DFT results

According to r²SCAN, tetragonal MgHf4Co5 [P4/mmm] has an E_above_hull of 28 meV atom⁻¹, a cohesive energy E_c of 5.39 eV per atom, a density of states at the Fermi level of 0.30 per eV per atom, a band-structure Sommerfeld coefficient γ_band of 7.1 mJ/(mol K²), a density of 10.99 g/cm³ and a ΔH_f (incl. SOC) of -0.318 eV per atom.
At the r²SCAN+rVV10 level, amorphous 62.6Al2O3·37.4TiO2 (remark: a learned potential made the glass) shows a vibrational entropy at 300 K of 1.67 k_B per atom and an E_ZPE of 87.1 meV atom⁻¹.
According to r²SCAN+rVV10, orthorhombic ordered CdTe0.75S0.25 [Pmm2] has a vibrational entropy at 50 K of 20.0 J/(mol K), a vibrational entropy at 100 K of 41.8 J/(mol K), a vibrational entropy at 200 K of 71.6 J/(mol K), a vibrational entropy at 298 K of 90.4 J/(mol K), a vibrational entropy at 600 K of 124.6 J/(mol K) and a vibrational entropy at 1000 K of 150.0 J/(mol K).
At the r²SCAN, harmonic, at constant volume level, orthorhombic Cs4ZnSnBi2Te2 [Pccm] shows a harmonic heat capacity C_V at 298 K (r2SCAN) of 246 J/(mol K).
According to r²SCAN, MoP [P-6m2] has an electron-phonon coupling strength of 0.28, a proportion of the total e-ph coupling strength λ carried by the three lowest-lying branches of 68 %, a critical temperature for superconductivity of 0.00 K, a superconducting critical temperature T_c (anisotropic calculation) of 0.00 K, an electronic specific heat coefficient γ including electron-phonon enhancement of 2.2 mJ/(K² mol of formula units) and a spin-summed Fermi-level DOS of 0.37 per eV per atom. Experimentally, it has a Sommerfeld coefficient of 2.38 mJ/(mol K²) (from the heat capacity, on a single crystal).
According to r²SCAN, Na2S2O6·2H2O [Pnma] has a C_V at 50 K of 54 J/(mol K), a C_V at 100 K of 122 J/(mol K), a C_V at 200 K of 200 J/(mol K), a C_V at 298 K of 245 J/(mol K), a C_V at 600 K of 314 J/(mol K) and a C_V at 1000 K of 347 J/(mol K).
At the r²SCAN+rVV10 level, BaSiS3 [C2/c] shows a vibrational entropy at 50 K of 21.5 J/(mol K), a vibrational entropy at 100 K of 58.0 J/(mol K), a vibrational entropy at 200 K of 115.0 J/(mol K), a vibrational entropy at 298 K of 156.0 J/(mol K), a vibrational entropy at 600 K of 236.5 J/(mol K) and a vibrational entropy at 1000 K of 298.5 J/(mol K).
At the r²SCAN+rVV10 level, amorphous 28.5Ga2O3·55.6SnO2·11.9ZnO·4Al2O3 (remark: a learned potential made the glass) shows a vibrational entropy at 300 K of 2.31 k_B per atom and an E_ZPE of 70.4 meV atom⁻¹.
According to r²SCAN, harmonic, rhombohedral Sc5Zr3N8 [R-3m] (element: N) has a first phonon band gap edge ratio from r2SCAN (upper/lower, 1 when there is no gap) of 1.11, a zero-point energy (r2SCAN) of 68.5 meV atom⁻¹, a S_vib(298 K, r2SCAN) of 256 J/(mol K), a centroid of the N-projected phonon DOS calculated with r2SCAN of 484 cm-1, a mean force constant of N (r2SCAN) of 196 N/m and a one-dimensional root-mean-square displacement of nitrogen at 0 K from r2SCAN of 0.0509 angstrom.
According to PBEsol+DMFT, rhombohedral ordered CrTa0.5Nb0.5C2 [R-3m] (R-3m site ordering, fraction of unlike pairs = 40%) has a coefficient of the T-linear term in the electronic heat capacity of 28.884 mJ/(mol K²).
At the r²SCAN level, TaVGe [P4/nmm] shows an E_above_hull of 43 meV atom⁻¹, a cohesive energy E_c of 5.93 eV per atom, a density of states at the Fermi level of 0.46 per eV per atom, a band-structure Sommerfeld coefficient γ_band of 3.24 mJ/(mol K²), a density of 11.12 g/cm³ and a ΔH_f (incl. SOC) of -0.432 eV per atom.
According to PBEsol+DMFT, rhombohedral Fe3Si2 [R-3m] has a coefficient of the T-linear term in the electronic heat capacity of 57.45 mJ/(mol K²).
According to PBEsol+DMFT, Co2Mn3 [C2/m] (remark: not the ground state) has a coefficient of the T-linear term in the electronic heat capacity of 32.660 mJ/(mol K²).
At the r²SCAN level, hexagonal Li2As [P-62c] shows an E_above_hull of 0.0 meV atom⁻¹, a cohesive energy E_c of 2.75 eV per atom, a density of states at the Fermi level of 0.17 per eV per atom, a band-structure Sommerfeld coefficient γ_band of 1.20 mJ/(mol K²) and a density of 3.15 g/cm³.
At the r²SCAN level, Ag5Ga [C2/m] shows an E_above_hull of 18 meV atom⁻¹, a cohesive energy E_c of 2.86 eV per atom, a density of states at the Fermi level of 0.27 per eV per atom, a band-structure Sommerfeld coefficient γ_band of 3.84 mJ/(mol K²) and a density of 9.89 g/cm³.
At the r²SCAN level, tetragonal TiRhIn [P4/mmm] shows an E_above_hull of 77 meV atom⁻¹, a cohesive energy E_c of 4.73 eV per atom, a density of states at the Fermi level of 0.33 per eV per atom, a band-structure Sommerfeld coefficient γ_band of 2.31 mJ/(mol K²) and a density of 8.67 g/cm³.
At the r²SCAN level, orthorhombic La2SnO2S3 [Pnma] shows a vibrational entropy at 50 K of 25.6 J/(mol K), a vibrational entropy at 100 K of 76.8 J/(mol K), a vibrational entropy at 200 K of 168.0 J/(mol K), a vibrational entropy at 298 K of 235.2 J/(mol K), a vibrational entropy at 600 K of 365.6 J/(mol K) and a vibrational entropy at 1000 K of 465.6 J/(mol K).
At the r²SCAN level, monoclinic KFeCrS3 [P21/m] shows an E_above_hull of 12 meV atom⁻¹, a cohesive energy E_c of 4.03 eV per atom, a density of states at the Fermi level of 0.14 per eV per atom, a band-structure Sommerfeld coefficient γ_band of 2.04 mJ/(mol K²) and a density of 3.23 g/cm³.
At the PBEsol+DMFT level, Co3Ni3Cu2 [Pmm2] (1 + 1 superlattice) shows a coefficient of the T-linear term in the electronic heat capacity of 137.44 mJ/(mol K²).
At the r²SCAN level, hexagonal NbIrP [P-62m] shows an E_above_hull of 79 meV atom⁻¹, a cohesive energy E_c of 6.48 eV per atom, a density of states at the Fermi level of 0.59 per eV per atom, a band-structure Sommerfeld coefficient γ_band of 4.17 mJ/(mol K²), a density of 12.06 g/cm³ and a ΔH_f (incl. SOC) of -0.815 eV per atom.
According to r²SCAN, orthorhombic Ti2Co2In [Immm] has an E_above_hull of 202 meV atom⁻¹, a cohesive energy E_c of 4.40 eV per atom, a density of states at the Fermi level of 0.64 per eV per atom, a band-structure Sommerfeld coefficient γ_band of 7.50 mJ/(mol K²) and a density of 7.24 g/cm³.
According to r²SCAN, monoclinic Ca3Ir2As4 [C2/m] has an E_above_hull of 100 meV atom⁻¹, a cohesive energy E_c of 4.43 eV per atom, a density of states at the Fermi level of 0.39 per eV per atom, a band-structure Sommerfeld coefficient γ_band of 8.28 mJ/(mol K²), a density of 6.97 g/cm³ and a ΔH_f (incl. SOC) of -0.874 eV per atom.
At the r²SCAN level, Nb6AlTe [Pm-3] shows an E_above_hull of 0.0 meV atom⁻¹, a cohesive energy E_c of 5.82 eV per atom, a density of states at the Fermi level of 1.27 per eV per atom, a band-structure Sommerfeld coefficient γ_band of 24.00 mJ/(mol K²), a density of 8.27 g/cm³ and a ΔH_f (incl. SOC) of -0.265 eV per atom.
According to r²SCAN+U, orthorhombic Cs2CoO3 [Cmce] has a vibrational entropy at 50 K of 35.4 J/(mol K), a vibrational entropy at 100 K of 81.6 J/(mol K), a vibrational entropy at 200 K of 150.0 J/(mol K), a vibrational entropy at 298 K of 198.6 J/(mol K), a vibrational entropy at 600 K of 294.0 J/(mol K) and a vibrational entropy at 1000 K of 367.8 J/(mol K).